With r2SCAN+D3(BJ), we obtain for Hf₃Ti₂In in Cmmm (at 1.5 GPa) an atomic volume of 19.8 A^3/atom.

Calculations on Cu₃VO₃Te in R3m with TPSSh yield an atomic volume of 17.2 A^3/atom.

Calculations on KGaTe₂ in I4/mcm with r2SCAN+rVV10 yield an atomic volume of 31.4 A^3/atom.

With r2SCAN+D3(BJ), we obtain for Sb₄SSe₃Te₂ in R3m an atomic volume of 28.2 A^3/atom.

With DFT-PBEsol, we obtain for IrCu₄Al₅ in C2/m an atomic volume of 13.9 A^3/atom.

With DFT-r2SCAN, we obtain for Sc₂Zr₄Sn₃C₃ in C2/c an atomic volume of 18.1 A^3/atom.

Measurements on TaPd2 (Immm) find a volume of 15.36 Å³/atom (diffraction). With DFT (LDA), we obtain for TaPd₂ in Cmcm an atomic volume of 15.2 A^3/atom.

With r2SCAN+rVV10, we obtain for Ga₃S₄ in P2₁/c an atomic volume of 22.7 A^3/atom.

Calculations on Zr2Co2Al in Immm with DFT-r2SCAN yield an atomic volume of 15.9 A^3/atom.

Calculations on Li3SH in Pm-3m with DFT-PBEsol yield an atomic volume of 10.7 A^3/atom.

With PET-OMAD-S (machine-learned potential), we obtain for TaAg₃Al₂ in P6₃/mmc an atomic volume of 16.4 A^3/atom.

With r2SCAN+rVV10, we obtain for LiBa₂PaS₅ in Cmc2₁ an atomic volume of 26.2 A^3/atom.

Calculations on RaSrPo₂ in R-3m with r2SCAN+rVV10 yield an atomic volume of 44.4 A^3/atom.

Calculations on Rb₅AuO₂Se in P4/mmm with DFT-PBEsol yield an atomic volume of 31.7 A^3/atom.

With DFT-r2SCAN, we obtain for BaMgSe₂ in P4/mmm an atomic volume of 30.1 A^3/atom.

Calculations on NdFe₄Sb₁₂ skutterudite with DFT-r2SCAN yield an atomic volume of 22.7 A^3/atom.